Simulation summary

At the DFT-r2SCAN level, Y$_5$Co$_2$Sn in I4/mcm shows an energy above hull (E$_{hull}$) of 41 meV/atom, a cohesive energy per atom of 4.48 eV/atom, a density of states at the Fermi level of 0.46 per eV per atom, an unrenormalized Sommerfeld coefficient γ$_0$ of 8.72 mJ/(mol K²), a crystallographic density D$_x$ of 5.59 g/cm³ and an E$_{form}$ (SOC) of -0.314 eV/atom.
At the DFT-r2SCAN level, Zr$_2$AuIn in Pmmm shows an energy above hull (E$_{hull}$) of 43 meV/atom, a cohesive energy per atom of 4.77 eV/atom, a density of states at the Fermi level of 0.53 per eV per atom, an unrenormalized Sommerfeld coefficient γ$_0$ of 5.04 mJ/(mol K²), a crystallographic density D$_x$ of 9.88 g/cm³ and an E$_{form}$ (SOC) of -0.495 eV/atom.
At the DFT-r2SCAN level, Fe$_2$Ni$_2$PdPt$_2$ in C2/m shows an energy above hull (E$_{hull}$) of 75 meV/atom, a cohesive energy per atom of 5.05 eV/atom, a density of states at the Fermi level of 0.83 per eV per atom, an unrenormalized Sommerfeld coefficient γ$_0$ of 13.65 mJ/(mol K²), a crystallographic density D$_x$ of 13.09 g/cm³ and an E$_{form}$ (SOC) of -0.172 eV/atom.
At the DFT-r2SCAN level, La$_4$Cu$_3$In in Pmm2 shows an energy above hull (E$_{hull}$) of 62 meV/atom, a cohesive energy per atom of 3.96 eV/atom, a density of states at the Fermi level of 0.81 per eV per atom, an unrenormalized Sommerfeld coefficient γ$_0$ of 15.20 mJ/(mol K²) and a crystallographic density D$_x$ of 6.69 g/cm³.
According to DFT-r2SCAN, U$_2$RhC$_2$ in I4/mmm has an energy above hull (E$_{hull}$) of 0.0 meV/atom, a cohesive energy per atom of 6.75 eV/atom, a density of states at the Fermi level of 0.71 per eV per atom, an unrenormalized Sommerfeld coefficient γ$_0$ of 8.40 mJ/(mol K²), a crystallographic density D$_x$ of 13.17 g/cm³ and an E$_{form}$ (SOC) of -0.496 eV/atom. When it is measured, the Sommerfeld coefficient is 160 mJ/(mol K²) (in the antiferromagnetic state, by specific heat, on a polycrystal).
According to DFT-r2SCAN, Ca$_3$Pd$_8$Ag in R3m has an energy above hull (E$_{hull}$) of 0.0 meV/atom, a cohesive energy per atom of 4.06 eV/atom, a density of states at the Fermi level of 0.54 per eV per atom, an unrenormalized Sommerfeld coefficient γ$_0$ of 15.2 mJ/(mol K²) and a crystallographic density D$_x$ of 8.20 g/cm³.
At the r²SCAN+rVV10 level, Rb2FeSe3 in Cmcm shows an energy above hull (E$_{hull}$) of 72 meV/atom, a cohesive energy per atom of 3.37 eV/atom, a density of states at the Fermi level of 0.12 per eV per atom, an unrenormalized Sommerfeld coefficient γ$_0$ of 1.62 mJ/(mol K²) and a crystallographic density D$_x$ of 4.29 g/cm³.
At the DFT-r2SCAN level, Ca$_3$Pd$_4$As$_4$ in Pmmm shows an energy above hull (E$_{hull}$) of 0.0 meV/atom, a cohesive energy per atom of 4.07 eV/atom, a density of states at the Fermi level of 0.34 per eV per atom, an unrenormalized Sommerfeld coefficient γ$_0$ of 8.9 mJ/(mol K²) and a crystallographic density D$_x$ of 6.37 g/cm³.
At the r²SCAN+rVV10 level, Ag$_2$CdSnSe$_4$ in Pm shows an energy above hull (E$_{hull}$) of 65 meV/atom, a cohesive energy per atom of 3.07 eV/atom, a density of states at the Fermi level of 0.05 per eV per atom, an unrenormalized Sommerfeld coefficient γ$_0$ of 0.88 mJ/(mol K²), a crystallographic density D$_x$ of 5.72 g/cm³ and an E$_{form}$ (SOC) of -0.328 eV/atom. Experiment gives Ag2CdSnSe4 (orthorhombic, Cmc21) a density of 5.821 g/cm³ (X-ray density) and a formation enthalpy of -300.8 kJ/mol (298 K, EMF).
At the DFT-r2SCAN level, Pt$_3$Zn$_2$Al in Cmmm shows an energy above hull (E$_{hull}$) of 4 meV/atom, a cohesive energy per atom of 4.72 eV/atom, a density of states at the Fermi level of 0.19 per eV per atom, an unrenormalized Sommerfeld coefficient γ$_0$ of 2.70 mJ/(mol K²), a crystallographic density D$_x$ of 14.48 g/cm³ and an E$_{form}$ (SOC) of -0.764 eV/atom.
At the DFT-r2SCAN level, BiU$_3$N$_4$ in P4/mmm shows an energy above hull (E$_{hull}$) of 0.0 meV/atom, a cohesive energy per atom of 6.23 eV/atom, a density of states at the Fermi level of 0.33 per eV per atom, an unrenormalized Sommerfeld coefficient γ$_0$ of 6.16 mJ/(mol K²), a crystallographic density D$_x$ of 11.94 g/cm³ and an E$_{form}$ (SOC) of -1.564 eV/atom.
At the DFT-r2SCAN level, Hf$_2$TiNi$_2$Pd$_2$As$_4$ in Pm shows an energy above hull (E$_{hull}$) of 24 meV/atom, a cohesive energy per atom of 5.01 eV/atom, a density of states at the Fermi level of 0.14 per eV per atom, an unrenormalized Sommerfeld coefficient γ$_0$ of 3.7 mJ/(mol K²), a crystallographic density D$_x$ of 9.43 g/cm³ and an E$_{form}$ (SOC) of -0.785 eV/atom.